Calculated properties

Q: What does DFT-PBE give for IrSn2 (space group Fm-3m)?
A: The V/N is 22.2 Å³/atom.
In the lab, it shows a volume of 21.22 Å³/atom (diffraction).

Task: estimate the DFT (r2SCAN) result for Np₂Se₄S (space group P2₁/m).
Answer: density 8.41 g/cm3, energy above the lowest-energy combination of other phases 8 meV/atom, crystal binding energy relative to isolated atoms 4.60 eV per atom and N(EF) 0.48 per eV per atom

Task: estimate the hybrid DFT (HSE06) result for Na₂TiWO₆ (space group P31c).
Answer: static εr 16.9

Task: estimate the DFT (r2SCAN) result for Ti3Nb2Ge3 (space group P21/m).
Answer: heat of formation -0.65 eV per atom

Task: estimate the PBE0 result for TlLu(CO3)2 (space group R-3).
Answer: heat of formation -2.00 eV per atom

Task: estimate the DFT (r2SCAN) result for Ba₂CdSe₃ (space group Pnma).
Answer: heat of formation -1.86 eV per atom

Q: What does DFT-PBEsol give for epsilon-iron monosilicide (space group P2₁3) (at a pressure of 6 GPa)?
A: The wavenumber of the lowest-lying optical phonon at the Brillouin zone centre (negative if imaginary) is 218.3 1/cm, the average κL at 300 K is 27.33 W/m·K and the average lattice thermal conductivity of the isotopically pure crystal at 300 K is 28.02 W/m·K.
Experiment gives FeSi (P213) at ambient pressure a thermal conductivity of 10.13 W/(m K) (293 K).

Q: What does DFT-PBEsol give for zinc-blende aluminium phosphide (-1% uniaxial strain parallel to [111])?
A: The a-axis length is 5.459 Å, the density is 2.367 g/cm3, the mean NN distance is 2.357 Å, the d_min(Al–first shell) is 2.357 Å, the distance from Al to its farthest first-shell neighbor is 2.366 Å and the mean lateral strain ε_lat is 0.222 %.
As measured, unstrained AlP (cubic, F-43m) has a = 5.46 Å and a density of 2.4 g/cm³ (300 K).